WC run on FePd3 (Pmmn, no. 59), moments aligned in the same direction finished: largest local spin magnetic moment μ_spin = 3.289 Bohr magnetons [expt.: FePd3 (ordered AuCu3 type, Pm-3m): ordered moment = 2.73 μB (for Fe)]
r2SCAN+rVV10 run on W3MoTe2Se2S4 (P3m1) finished: formation energy per atom = -0.59 eV per atom
r²SCAN run on Ni5Al3 (Cmmm, no. 65) finished: shear modulus G = 85.8 GPa, Young's modulus (Y) = 223 GPa, Poisson ratio = 0.30, mass per unit volume = 6.85 g/cm^3, bulk modulus (K) = 188 GPa, elastic anisotropy (universal index) = 1.4 [expt.: Young's modulus = 196 GPa, density = 6.7 g/cm³]
r²SCAN run on LiFeAs (P4/nmm, no. 129) finished: reflectivity for light of wavelength 450 nm = 40 %, reflectivity for light of wavelength 550 nm = 46 %, reflectivity for light of wavelength 633 nm = 45 %, reflectivity for light of wavelength 650 nm = 46 %
r2SCAN+rVV10, Reuss's bound, as under hydrostatic pressure run on CuMnO2 (C2/m, no. 12) finished: bulk modulus K = 119 GPa [expt.: bulk modulus = 116 GPa (monoclinic distorted delafossite, powder, synchrotron XRD in diamond anvil cell)]
r2SCAN+SOC run on Co3Ni7 (Amm2, no. 38) finished: total spin magnetisation (μ₀M_spin) = 1.18 T
r²SCAN run on YPt5Al2 (I4/mmm, no. 139) finished: a-axis resistivity at 300 K = 11 uOhm cm, resistivity parallel to c at 300 K = 9.4 uOhm cm
r2SCAN+rVV10 run on MnThBr (P-3m1, no. 164) finished: Mn–Mn nearest-neighbor distance = 2.43 Å, minimum manganese–thorium bond distance d_min = 3.04 Å, minimum thorium–bromine bond distance d_min = 3.13 Å
HSE run on Ta3NbW2C3 (P3m1, no. 156) finished: calculated Eg = 0.00 eV
HISS+SOC run on Ta4Ge3Sn (Pm) finished: V/N = 18.8 A^3/atom
r2SCAN+rVV10 run on BaSrAuAl (R3m, no. 160) finished: bare Drude plasma energy = 2.88 eV, minimum principal-axis bare plasma energy ħω_p,min = 2.01 eV, lowest plasmon frequency = 8.00 eV, plasmonic quality factor −ε1/ε2 at 633 nm = 0.80, fraction of incident sunlight absorbed by an opaque specimen = 38 %, T_vis of a 10 nm film = 49 %
DD-PBE0 run on AgH2OCl (Pmma) finished: calculated direct gap Eg,dir = 3.933 eV
r2SCAN+rVV10 run on NaHI2 (Pnma, no. 62) finished: mean Na Bader volume = 10.1 Å^3, mean H Bader volume = 5.5 Å^3, mean I Bader volume = 53.4 Å^3
rev-vdW-DF2 run on Li(AsF5)15(BF4) (P3m1, no. 156) finished: formation energy per atom = -2.12 eV per atom
r2SCAN+rVV10 with HSE06 band edges run on rhombohedral Al2O3 (0001) covered by rhombohedral Ga2O3 (0001) finished: barrier height for holes going from Ga2O3 to Al2O3 = -0.00235 eV, barrier height for electrons going from Al2O3 to Ga2O3 = -3.56 eV [expt.: the interface of Ga2O3 with Al2O3: valence band offset = 0.07 eV (Ga2O3's edge is the higher, film, ALD Al2O3, type I, error 0.20 eV, XPS), conduction band offset = 1.5 eV (Al2O3's edge is the higher, film, Al2O3 by plasma-enhanced ALD)]
r2SCAN+U shifted to the HSE06 gap run on Na2AgUCl8 (P2/m, no. 10) finished: static refractive index n(0) = 1.83, ion-clamped dielectric constant = 3.36, index of refraction at 589 nm = 1.74, zero-frequency electronic birefringence Δn(0) = 0.176, birefringence at 589 nm = 0.249, direct absorption onset at α = 1 μm⁻¹ = 1.75 eV
r²SCAN run on hexagonal close-packed Tl finished: mass per unit volume = 11.28 g/cm^3, cohesive energy per atom = 2.08 eV per atom, D(EF) = 0.405 per eV per atom [expt.: density = 11.85 g/cm³ (hcp, 298 K), cohesive energy = 182 kJ/mol (hcp, atomisation energy)]
r2SCAN+rVV10 run on GaTeCl (Pnnm, no. 58), (010) face finished: surface ionisation energy = 6.78 eV
r²SCAN run on YNi2Ge2 (I4/mmm) finished: electron occupation of the 4d subshell per yttrium atom = 2.1, occupied Y 4d band center relative to the Fermi level = -2.77 eV, electron occupation of the 3d subshell per nickel atom = 8.9, occupied Ni 3d band center relative to the Fermi level = -2.08 eV, electron occupation of the 4s subshell per germanium atom = 1.4, occupied Ge 4s band center relative to the Fermi level = -9.41 eV
HSE run on FrMn(HSO4)(SO4)·2H2O (P1, no. 1) finished: calculated Eg (direct) = 5.60 eV, bandgap calculated with spin–orbit coupling (SOC) = 5.51 eV
GGA-PBEsol run on rock salt HgSe finished: V/N = 22.8 A^3/atom [expt.: HgSe (F-43m): volume = 27.98 Å³/atom (diffraction)]
r2SCAN+rVV10 run on C15H13ClN4O4 (P-1, no. 2) finished: formation energy relative to the convex hull = 461 meV atom⁻¹, cohesive energy per atom = 4.85 eV per atom, mass per unit volume = 1.57 g/cm^3
HSE06+SOC run on AsSe2 (C2/m), holes finished: thermopower at 300 K for a doping level of 1e+18 cm⁻³ = 486 μV K⁻¹, thermopower at 300 K for a doping level of 1e+19 cm⁻³ = 289 μV K⁻¹, thermopower at 300 K for a doping level of 1e+20 cm⁻³ = 103 μV K⁻¹, thermopower at 300 K for a doping level of 1e+21 cm⁻³ = 38 μV K⁻¹
HSE run on AgSeO4 (P-1, no. 2) finished: calculated Eg = 2.08 eV